First-principles data

| formula | symmetry | case | functional | remark | highest zone-center phonon [cm⁻¹] | measured |
|---|---|---|---|---|---|---|
| layered LCO | R-3m, No. 166 | -0.75% isotropic strain within the (0001) plane | RPBE | without LO-TO splitting | 567 | unstrained LiCoO2 (rhombohedral layered, R-3m): highest zone-centre phonon = 595 cm⁻¹ (Raman spectroscopy) |